Gallium's electron affinity is 0.30 eV.

Germanium has an electron affinity of 1.23 eV.

The electron affinity of the arsenic atom is 0.80 eV.

For selenium, the electron affinity is 2.02 eV.

The electron affinity of the bromine atom is 3.36 eV.

What is the electron affinity of krypton? It is zero or negative, since the atom doesn't bind an extra electron.